Simulation summary

HSEsol run on CdSiP2 (No. 33) finished: calculated least direct gap = 2.35 eV, calculated band gap with spin-orbit coupling = 2.26 eV, density = 4.04 g/cm³, energy above competing phases = -111 meV/atom; vs experiment: CdSiP2 (I-42d): smallest direct gap 2.71 eV (300 K, reflectance spectra), band gap 2.2 eV; CdSiP2 (chalcopyrite, I-42d): density 4 g/cm³
r2SCAN+rVV10 run on Bi2GeSe4 (R-3m) finished: calculated least direct gap = 0.66 eV
HSE06 run on CoLiC4O4 (No. 215) finished: calculated least direct gap = 5.40 eV
HSE06 run on sodium indium chromium fluoride Na2InCrF8 (No. 65) finished: calculated least direct gap = 5.34 eV
HSE06 run on TiAs2O7 (No. 14) finished: calculated least direct gap = 4.86 eV, calculated band gap with spin-orbit coupling = 4.86 eV, density = 3.63 g/cm³, energy above competing phases = -67 meV/atom
HSE06 run on scandium vanadium oxide ScVO4 (No. 13) finished: calculated least direct gap = 3.55 eV, calculated band gap with spin-orbit coupling = 3.38 eV; vs experiment: ScVO4 (I41/amd): optical gap 3.49 eV (77 K, lowest band of the luminescence excitation spectrum)
HSE06 run on Mg3(BO3)F3 (P63/m) finished: calculated least direct gap = 7.61 eV, calculated band gap with spin-orbit coupling = 7.59 eV
HSE06 run on ScSAt (No. 59) finished: calculated least direct gap = 2.23 eV, calculated band gap with spin-orbit coupling = 1.59 eV, calculated least direct gap with spin-orbit coupling = 1.70 eV
r2SCAN+rVV10 run on C4H6CaN6O8P2 (P21/c) finished: calculated least direct gap = 5.46 eV
vdW-DF2 run on NaCl-type LuN finished: calculated least direct gap = 0.89 eV; vs experiment: smallest direct gap 1.6 eV (optical interband edge)
HSE06 run on SnSe2 (R-3m) finished: calculated least direct gap = 1.24 eV, calculated band gap with spin-orbit coupling = 0.96 eV, calculated least direct gap with spin-orbit coupling = 1.12 eV; vs experiment: SnSe2 (P-3m1): smallest direct gap 1.62 eV (optical measurement), band gap 1.23 eV (piezoreflectance and absorption)
HSE06 run on Sr2RuC18H18Cl6 (No. 147) finished: calculated least direct gap = 2.61 eV, calculated band gap with spin-orbit coupling = 2.53 eV